First-principles data

formula; symmetry; system; theory; remark; result; experiment
W2Tc3Al; P4/mmm, #123; -; r2SCAN meta-GGA; -; "theoretical density 12.90 g/cm3; energy above the convex hull of competing phases -38 meV atom⁻¹; cohesion energy 6.65 eV per atom; density of states at the Fermi level 0.37 per eV per atom"; -
CoTa2O6; P321, #150; -; r2SCAN+U; -; "elastic stiffness constant C11 340 GPa; elastic stiffness constant C12 153 GPa; elastic stiffness constant C13 168 GPa; elastic stiffness constant C33 344 GPa; elastic stiffness constant C44 131 GPa; elastic stiffness constant C14 0.6 GPa"; -
C3H9N3O2; P212121, #19; -; r2SCAN+rVV10; -; "⟨V_Bader⟩(C) 6.2 Å³; ⟨V_Bader⟩(H) 4.1 Å³; ⟨V_Bader⟩(O) 16.3 Å³; ⟨V_Bader⟩(N) 15.2 Å³"; -
BiSbB3N3; P3, #143; -; HSE06 hybrid DFT; -; theoretical VBM–CBM gap 1.26 eV; -
α-Al2O3; R-3c; Mg on Al's site next to Si on Al's site; HSE06 hybrid DFT; some electrons of Mg_Al–Si_Al(-4) may be the host's own; "metastable transition level (3−/4−) above E_v 8.02 eV; metastable transition level (3−/4−) below E_c 0.09 eV"; -
SrFeO4; I41/a, #88; temperature: 300, mass of: Fe, mass: 101.1; Boltzmann equation in r2SCAN, with Fe's mass set to 101.1; -; "mean fractional linewidth ⟨Γ/ω⟩ at room temperature from the phonon BTE (r2SCAN, one element assigned a different mass) 3.91 %; wave-like tunneling fraction of the lattice thermal conductivity at room temperature from the Boltzmann transport equation in r2SCAN with the mass of one element altered 17.69 %; four-phonon scattering fraction for heat-carrying modes at room temperature from the Boltzmann transport equation with r2SCAN and an altered atomic mass for one element 14.5 %; phonon MFP at 50% κ_L accumulation at room temperature from the r2SCAN BTE with the atomic mass of one element modified 6.5 nm"; -
W4Pt; R-3m; -; PET-MAD-S 1.6 (machine-learned potential); -; K_0 280 GPa; -
Sc2S3; C2/m, #12; Zr substitutional on Sc, 4g (0, 0.33, 0); HSE06 hybrid DFT; -; "donor level (1+/0) above E_v 1.90 eV; donor ionization energy (1+/0) 0.01 eV"; -
Pt2Ge; I4/mmm, #139; -; r2SCAN meta-GGA; -; "DOS near E_F (about ±0.2 eV) 0.254 states/eV per atom; average electron speed at the Fermi level 10.90 10⁵ m/s; direction-averaged Drude plasma frequency 7.126 eV; Drude plasma frequency for light polarized in the basal plane 5.912 eV; intraband plasma frequency ω_p (E ∥ c) 9.080 eV; direction-averaged ρλ 11.30 10⁻¹⁶ Ω m²"; -
Ca3Zn3Te2O12; Ia-3d; F on O's site; r2SCAN with HSE06 band edges; further charges may be stable; "transition level (1+/1−) above E_v 3.33 eV; transition level (1+/1−) below E_c 0.90 eV"; -
Mg3CdTe4; P-43m; -; r2SCAN+rVV10; -; K_0 40 GPa; -
InSbSe3; Cmc21, #36; -; r2SCAN meta-GGA; -; "refractive index n_a (E ∥ a) 3.724; index of refraction for b-polarized light 3.048; refractive index for light polarized along the c axis 3.509"; -
monoclinic AgSbS2; C2/c, #15; calculated at 300 K; r2SCAN meta-GGA; -; "phonon thermal conductivity along the a axis 0.88 W/(m·K); b-direction phonon thermal conductivity k_ph 0.58 W/(m·K); LTC along the c-axis 0.82 W/(m·K)"; "AgSbS2 (alloy, Fm-3m): thermal conductivity = 0.4 W/(m K) (300 K); AgSbS2 (phase not stated): thermal conductivity = 0.5 W/(m K) (298 K)"
WB2 on top of 3C-SiC(110); -; -; r2SCAN with HSE06 band edges; this method failed its lab check; "electron Schottky barrier 0.74 eV; hole Schottky barrier 1.48 eV"; -
La3Y13O24; C2, #5; -; r2SCAN meta-GGA; -; "r.m.s. amplitude of vibration of oxygen parallel to the a axis at 298 K 0.078 Å; root-mean-square displacement of oxygen atoms along b at 298 K 0.078 Å; root mean square atomic displacement (O, ∥ c, 298 K) 0.078 Å"; -
fergusonite LaNbO4; C2/c; -; r2SCAN meta-GGA; doubtful; heat of formation -3.46 eV per atom; -
Mn3GaC; Pm-3m, #221; -; r2SCAN meta-GGA; -; "real part ε_1 of the complex permittivity for 633 nm light 1.3; absorptive part ε_2 of the complex permittivity for 633 nm light 20"; -
HfZrO4; Pc, #7; complex formed by a La substitutional on Zr and a Si substitutional on Hf, chemically ordered alloy; r2SCAN meta-GGA; the host may rearrange around La_Zr–Si_Hf(+1); donor level (1+/0) above E_v 0.30 eV; -
SrCa2O3; Immm, #71; -; DFT (PBEsol); -; "minimum optical phonon frequency ω_min at the Γ point (imaginary modes negative) -193.1 cm-1; direction-averaged optical dielectric constant 3.872; directionally averaged long-wavelength refractive index 1.968"; -
amorphous As10Se80Te10; -; -; r2SCAN+rVV10; a learned potential made the glass; "density (d) 4.460 g/cm3; Young's modulus (Y) 13.2 GPa; mean coordination number 2.12; mean bond distance 2.427 Å; formation energy per atom 0.0702 eV per atom"; -
Mo3NiB3; Cmcm, #63; (100) facet, outermost layer Mo3NiB3, subsurface Mo3NiB3; r2SCAN meta-GGA; -; E_vac − E_F 4.35 eV; -
BaMg6Al3; P21/c, #14; -; r2SCAN meta-GGA; -; "smallest aluminum–aluminum separation d_min 2.65 Å; NN Mg–Al separation 2.86 Å; NN Ba–Al separation 3.43 Å"; -
RuGa3; P42/mnm, #136; -; r2SCAN with spin–orbit coupling; The undoped crystal's own electrons and holes change the coefficient by 10 μV/K or more up to 10¹⁸ per cm³ at 600 K and up to 10¹⁹ at 900 K, and the second set's often at heavier doping and lower temperature too. Those values hang on the gap, and on giving electrons and holes the same relaxation time. HSE06 gives these bands a gap of 0.80 eV; "Seebeck coefficient at zero doping and 300 K with 1/τ(E) ∝ DOS(E) 599 μV K⁻¹; Seebeck coefficient at zero doping and 600 K with 1/τ(E) ∝ DOS(E) 413 μV K⁻¹; Seebeck coefficient at zero doping and 900 K with 1/τ(E) ∝ DOS(E) 300 μV K⁻¹"; -
crystalline Ta3Hf on top of amorphous HfO2, interfacial oxygen 4.5 nm⁻²; -; -; r2SCAN with HSE06 band edges; "a learned potential made the glass; doubtful"; hole Schottky barrier 4.271 eV; -
Ba3ZrRu2O9; P63/mmc, #194; W substitutional on Ru, 1/4 substitution; BEEF-vdW; doubtful: it includes the strain energy of another functional's geometry; energy of substitution -4.15 eV; -
a-O66.67Zr33.33; -; S substitutional on O; HSE06 hybrid DFT; "this method missed its lab check; a learned potential made the glass"; "spread (1σ) across sites of the vertical defect level above E_v for charge +2 to +1 0.14 eV; spread (1σ) across sites of the vertical defect level above E_v for charge +1 to +2 0.50 eV; spread (1σ) across sites of the vertical defect level above E_v for charge +1 to 0 0.47 eV; spread (1σ) across sites of the vertical defect level above E_v for charge 0 to +1 0.43 eV; spread (1σ) across sites of the vertical defect level above E_v for charge -1 to 0 0.34 eV"; -
Ni2In on β-Ga2O3(100); -; -; r2SCAN with HSE06 band edges; this method failed its lab check; "electron Schottky barrier -0.08 eV; hole Schottky barrier 4.26 eV"; -
Pb3SnS4; C2/m, #12; (001)-plane biaxial strain: +1.5%; r2SCAN meta-GGA; -; minimum optical phonon frequency ω_min at the Γ point (imaginary modes negative) -71.98 cm-1; -
La2CoCuAg; P21/m, #11; -; r2SCAN meta-GGA; -; heat of formation -0.13 eV per atom; -
beta-Ga2O3; C2/m; Be on Ga's site next to C on O's site; r2SCAN meta-GGA; -; "transition level (3+/1+) above E_v 1.98 eV; transition level (1+/1−) above E_v 2.25 eV; double acceptor level (1−/2−) above E_v 3.10 eV"; -
NaSrBi; -; slab cut parallel to the (10-10) plane, around 7 Å in thickness, indices relative to the ordered structure's axes, outermost Sr exchanged for Ca; DFT (PBEsol); -; CBM depth below vacuum 3.26 eV; -
RbBaAg2Te4; I4mm, #107; -; r2SCAN+rVV10; -; theoretical fundamental gap including spin–orbit effects 0.00 eV; -